Simulation summary

| Crystal | Space group | Case | Theory | Result | experimental value |
|---|---|---|---|---|---|
| IrO2 | P42/mnm | +1.12% shear strain between [100] and [001] | DFT-r2SCAN | density of states within about 0.2 eV of the Fermi level 0.479 states/eV per atom; energy relative to the unstrained cell 0.483 meV/atom; shear stress 1.303 GPa | - |
| fergusonite lanthanum niobate | - | niobium-site zinc (ZnNb), 1 in 4 | DFT-HSE06 | calculated widest gap near the Fermi level 2.633 eV; calculated gap between filled and empty levels 0.612 eV; net spin moment of the cell 3 μB; largest spin moment on one atom 0.889 μB | undoped LaNbO4 (monoclinic fergusonite, C2/c): band gap 4.35 eV (powder, UV-vis diffuse reflectance) |
| GaIn2La3 | P-3m1 | - | PET-OMAD-S (machine-learned potential) | energy of formation -0.54 eV per atom | - |
| ZnSr2O3 | Pnma | zinc-site lithium (LiZn) | DD-RSH-CAM | transition level above valence band (+1/0) 1.63 eV; transition level below conduction band (+1/0) 4.15 eV; transition level above valence band (0/-1) 1.74 eV; transition level below conduction band (0/-1) 4.04 eV | - |